Computed values

## AgCuGa₂O₄ [P6̄m2, No. 187], F substituting for O (F_{O}), 2g (0, 0, 0.18)
r2SCAN with HSE06 band edges results
transition level above valence band (+1/0): 1.58 eV
transition level below conduction band (+1/0): 0.06 eV

## NbSbF₁₀ [P1̄, No. 2]
r2SCAN+rVV10 results
volume: 14.2 Å³ per atom
expt.: volume 15.69 Å³/atom (diffraction)

## indium antimony telluride [Immm, No. 71], with the lattice vectors of Sc₃SbTe₂
PET-OMAD-S (machine-learned potential) results
remark: without LO-TO splitting
highest zone-center phonon: 177 cm⁻¹

## Ta2N [P-31m]
r²SCAN results
volume: 13.3 Å³ per atom

## Rb₂PdH₄ [P4₂/mnm, No. 136]
r²SCAN results
gap slope with pressure: 13.3 meV/GPa
calculated gap slope with log volume: -0.19 eV
calculated least direct gap slope with log volume: -0.07 eV
hydrostatic bulk modulus: 14.4 GPa

## amorphous Mg36Al33Si31 oxide
r2SCAN+rVV10 results
remark: a learned potential made the glass
density: 2.89 g/cm³

## SrAg₂S₂ [I4/mmm, No. 139]
optB88-vdW results
electron effective mass: 0.14 electron masses

## W(111) [Pm3̄n]/InSe(0001) [R3m] Schottky contact
r2SCAN+rVV10 with HSE06 band edges results
remark: this method failed a lab check: a barrier's change between two metals on one substrate
electron barrier: 0.73 eV
hole barrier: 0.39 eV

## tetragonal Nb₃Si, P at infinite dilution
r²SCAN results
remark: it replaces Si; with a chemical potential of -1.97 eV for the replaced atom
heat of solution from its element: -3.04 eV

## ScRh₂ [Fd3̄m, No. 227]
r²SCAN results
colour CIELAB (L*): 88
colour CIELAB (a*): -3
colour CIELAB (b*): 0.00
colour CIELAB (C*): 3

## SnTe₃O₈ [Ia3̄, No. 206], N substituting for O (N_{O}), Wyckoff 16c, x = 0.17, y = 0.17, z = 0.17, in the chemical potential limit that most favors the defect
r2SCAN with HSE06 band edges results
formation energy with Fermi level in mid gap: 2.97 eV

## Ca2MnIr3Si4 [P-4m2]
r²SCAN results
electrons per atom (filled shells, Mn 3d): 5.7
band centre from the Fermi level (filled shells, Mn 3d): -2.85 eV
electrons per atom (filled shells, Ir 5d): 8.2
band centre from the Fermi level (filled shells, Ir 5d): -3.44 eV
electrons per atom (filled shells, Si 3p): 3.0
band centre from the Fermi level (filled shells, Si 3p): -3.96 eV